DFT results

Formula	Symmetry	Case	Theory	Result	lab value
tetragonal AlGaAs2(100) [zincblende (110)] with a cubic GaAs(110) overlayer, coincidence cell 3	-	-	r²SCAN+rVV10	work of separation (WoS) 1.02 J m⁻²; minimum film–substrate interatomic distance 2.45 Å; interface dipole potential step 0.06 eV	-
Sr2ZnFeO6	Fm-3m	-	r²SCAN+U	interband ε2 averaged over 800–2500 nm 3.0	-
KTlAgCl3	P21/m	-	r²SCAN+rVV10	electric field gradient Vzz at K -0.50 ×10²¹ V/m²; EFG asymmetry parameter η at the K site 0.21; modulus of the potassium nuclear quadrupole coupling e²Qq/h 0.732 MHz; highest nuclear quadrupole resonance frequency of potassium 0.369 MHz; electric field gradient Vzz at Tl 5.98 ×10²¹ V/m²; EFG asymmetry parameter η at the Tl site 0.47	-
Br2Cs2I4Sn	C2/m	-	HSE06	calculated smallest direct gap 1.02 eV; calculated band gap including spin-orbit coupling 0.96 eV; calculated Eg^dir (with SOC) 0.96 eV	Br2Cs2I4Sn (alloy, Fm-3m): optical gap 1.4 eV (film, UV-vis-NIR absorption edge)
orthorhombic perovskite LaO3Tm	-	-	r2SCAN	shear modulus G 74.0 GPa; elastic modulus 192 GPa; Poisson ratio (ν) 0.30; density 8.03 g/cm3; bulk modulus −V(∂P/∂V) 155 GPa; AU 0.04	-
HfO6Si2	P42/mnm	-	r2SCAN	atomic volume 9.3 A^3/atom	-
CsK2P	Fm-3m	keeping the RbK2P lattice	PBEsol	lowest zone-centre optic mode frequency (negative when imaginary) 76.06 1/cm; relative permittivity εr (electronic contribution, averaged over directions) 6.995; long-wavelength refractive index n∞ averaged over polarisation directions 2.645; optical anisotropy Δn (ne − no) 0.000	-
CuGaSe4Sn	I-4	-	r2SCAN	density 5.36 g/cm3; ΔE vs. competing phases 7 meV/atom; cohesive energy (E_coh) 3.38 eV atom⁻¹	CuGaSe4Sn (tetragonal): density 5.49 g/cm³ (experimental)